Simulation summary

formula; symmetry; case; method; remark; result; observed
CdCu₂S₂Se₂Sn; C2; -; DFT (r2SCAN); -; "Pugh's ductility index (B/G) 2.77; longitudinal acoustic velocity 4.29 km/s; shear wave velocity 2.12 km/s; mean sound speed 2.38 km/s; Debye temperature (Θ_D) 250 K; minimum lattice contribution to the thermal conductivity 0.59 W/(m K)"; -
CuIrNi2Al4; Pmm2; -; DFT (LDA); -; electronic DOS in a window of about ±0.2 eV centered on the Fermi energy 0.289 states/eV per atom; -
BaIr4Bi12; Im-3; -; r2SCAN+rVV10; -; "G-modulus 40.1 GPa; Young modulus 104 GPa; Poisson's coefficient ν 0.30; ρ_calc 12.1 g/cc; bulk modulus 86.4 GPa; elastic anisotropy index Aᵁ 0.61"; -
Ba₂Se₃Zn; Pnma; -; r2SCAN+rVV10 shifted to the HSE06 gap; -; "long-wavelength index of refraction 2.37; high-frequency dielectric constant 5.61; n(589 nm) 2.52; double refraction at long wavelengths 0.041; Δn at 589 nm 0.052; direct absorption edge (α = 1 μm⁻¹) 2.77 eV"; -
ordered Sr₀.₅Ca₁.₅Ga; Pmc2₁; -; DFT (r2SCAN); -; "free-carrier plasma frequency 1.67 eV; rms electron group velocity at E_F 2.11 ×10⁵ m/s; electrical resistivity times electron MFP 41.6 ×10⁻¹⁶ Ω m²; ω_p,min 1.12 eV; max. plasma freq. 2.03 eV; resistivity × MFP along the best axis 28.6 ×10⁻¹⁶ Ω m²"; -
LuTe₂Tl; R3̄m; -; r2SCAN+rVV10; -; "maximum phonon wavenumber 160 1/cm; ω_LO,max at Γ 160 1/cm; mean phonon frequency 82 1/cm; Debye temperature from the first moment of the phonon density of states 158 K; largest frequency gap in the phonon band structure 0 1/cm; E_ZPE 15.3 meV atom⁻¹"; -
AlCu₂MgS₄; I4̄2m; -; DFT (r2SCAN); -; "imaginary part of the interband dielectric function at 3 eV 0.17; imaginary part of the interband dielectric function at 5 eV 5.5"; -
Eu(OH)₂·H₂O; P2₁/m; -; DFT (r2SCAN); -; site-projected magnetic moment of Eu 6.76 μ_B; -
L21 CuNi₂Sn; -; under uniaxial strain of +1% in the [110] direction; r2SCAN+SOC; -; mean atomic volume 13 Å³/atom; unstrained CuNi2Sn (Fm-3m): volume 13.05 Å³/atom (diffraction)
orthorhombic silicon diselenide; -; -; r2SCAN+rVV10 and r2SCAN; -; "dimensionless Fröhlich coupling strength for electrons 0.522; stabilisation energy of the electron polaron 28 meV; electron effective mass including polaronic renormalisation 0.73 m0; Fröhlich coupling constant α for holes 0.679; E_b (hole polaron) 36 meV; polaron mass for holes 1.5 m0"; -
monoclinic gallium(II) telluride; -; Hg_Ga defect (site 1 of 3), 5.56% Hg-doped; DD-r2SCANH; -; "total spin magnetic moment of the cell 1 μ_B; max. atomic spin moment m_s 0.128 μ_B"; -
Co₄GaV₃; P4/mmm; -; DFT (r2SCAN); metallic, and in good metals electrons carry most of the heat; "Pugh's ductility index (B/G) 2.09; longitudinal acoustic velocity 6.52 km/s; shear wave velocity 3.52 km/s; mean sound speed 3.93 km/s; Debye temperature (Θ_D) 513 K; minimum lattice contribution to the thermal conductivity 1.4 W/(m K)"; -